DFT results

When In3AsP2 (Cc) (at 600 K) is calculated with r²SCAN+rVV10, the frequency below which heat is carried (50%) is 36 cm-1 and the frequency below which heat is carried (90%) is 82 cm-1.
We ran PBEsol+DMFT on Co4Al3Si (P4/mmm) (at 5 GPa) and found that its largest lasting moment of a d shell in the paramagnet is 0.239 μB, its largest instantaneous moment of a d shell is 1.315 μB and its mass enhancement of the quasiparticles is 1.471.
We ran r²SCAN+rVV10 on RbBiMnSe3 (P21/m) and found that its magnetic moment is 0.00 μB/atom.
We ran r2SCAN meta-GGA on Sn3Pb2Si3 (P3m1) (+1% biaxial strain in the (10-10) plane) (remark: doubtful: differences from other cells or methods may come from unequal k-meshes, smearings or other settings) and found that its lowest optical phonon at the zone centre (negative if imaginary) is 31.65 cm⁻¹.
We ran DFT-LDA on MoP (P-6m2) (+3% biaxial strain in the (11-20) plane) and found that its lowest optical phonon at the zone centre (negative if imaginary) is 377.6 cm⁻¹.
We ran DFT (PBEsol) on Zn2SSe (I-42d) and found that its formation energy is -0.74 eV/atom.
We ran r²SCAN+rVV10 on monoclinic hafnium tritelluride (001) deposited on tetragonal tin(IV) fluoride (001) and found that its shortest distance across is 3.22 Å and its interface dipole is -2.20 eV.
We ran r²SCAN+U on BaFe2(PO4)2 (P3121) and found that its largest spin moment within a sphere is 3.31 μB, its mean spin splitting in the top 1 eV of filled states is 0.004 eV, its mean spin splitting in the bottom 1 eV of empty states is 0.009 eV and its best other order less best altermagnet is 0.0 meV per magnetic atom. In experiments on BaFe2(PO4)2 (R-3), the ordered moment is 5 μB (for Fe, powder neutron diffraction).
When Ag2PbSiS2Se2 (Fmm2) is calculated with HSE06 hybrid DFT, the density is 5.549 g/cm³, the mean distance to the nearest neighbour is 2.377 Å, the lattice constant a is 7.973 Å, the lattice constant b is 9.204 Å, the lattice constant c is 10.98 Å and the mean distance from the Pb site to its 4 nearest neighbours is 2.905 Å.
When Ag7Zn5Sn (Imm2) is calculated with r2SCAN meta-GGA, the absorption of a small sphere in water (400 to 700 nm) is 10 μm²/μm³ and the absorption of a small sphere in water (700 to 1350 nm) is 2.9 μm²/μm³.
We ran r2SCAN meta-GGA on Hf3FeRu4 (P4/mmm) and found that its mean Bader charge (Hf) is 1.57 e, its mean Bader charge (Fe) is 0.51 e and its mean Bader charge (Ru) is -1.31 e.
We ran HSE06 hybrid DFT on MgNbAl4 (F-43m) and found that its lowest optical phonon at the zone centre (negative if imaginary) is 93.86 cm⁻¹.
We ran HSE06 hybrid DFT on Rb2PbF6 (P-3m1) and found that its theoretical band gap is 5.65 eV.
We ran HSE06 hybrid DFT on InSb3S6 (P21/m) and found that its theoretical least direct gap is 1.92 eV, its theoretical band gap with spin-orbit coupling is 1.73 eV and its theoretical least direct gap with spin-orbit coupling is 1.88 eV.
We ran r2SCAN meta-GGA on ZnBeSe2 (Pmn21) and found that its energy above hull is 20 meV/atom, its cohesive energy is 3.46 eV/atom and its density is 4.87 g/cm³.
When La2TiVO6 (P21/c) (at 600 K) is calculated with r²SCAN+U, the median free path (heat carriers) is 28 nm, the median speed (heat carriers) is 3.2 km/s and the median lifetime (heat carriers) is 9.3 ps.